* hexagonal cesium dichloroiodide (CsICl2) [P63/mmc]: SCAN+rVV10 ΔE_f -1.4 eV/atom; vs experimental value: CsICl2 (R-3m): formation enthalpy -511 kJ/mol, or -1.324 eV/atom (powder, reaction calorimetry with aqueous silver nitrate)
* monoclinic Ta3Te2 [C2/m]: r²SCAN+rVV10 ΔE_f -0.2 eV/atom
* LiScAlBiO6 [R3]: r²SCAN ΔE_f -2.4 eV/atom
* wurtzite ZnS [P63mc]: MS2 ΔE_f -0.8 eV/atom; vs experimental value: ZnS (phase not stated): formation enthalpy -205.98 kJ/mol (298.15 K)
* orthorhombic Na2PbNpF8 [Pmmm]: r²SCAN ΔE_f -3.3 eV/atom
* orthorhombic KMg3ZnPAs2 [Pmm2]: DFT-LDA ΔE_f -0.6 eV/atom
* monoclinic Cu2SnTe2S [Cc]: GGA-PBEsol ΔE_f -0.2 eV/atom
* Au2Ti7N6 [P-3m1]: r²SCAN ΔE_f -1.6 eV/atom
* monoclinic Ag3PdNi [P2/m]: SevenNet-0 (machine-learned potential) ΔE_f 0.1 eV/atom
* rhombohedral Rh15Pt8Sn5 [R-3m]: r²SCAN ΔE_f -0.2 eV/atom
* monoclinic rhenium tetrabromide (ReBr4) [C2/m]: r²SCAN+rVV10 ΔE_f -0.4 eV/atom
* orthorhombic LaRuC2 [Cmcm]: MACE-MPA-0 (machine-learned potential) ΔE_f -0.3 eV/atom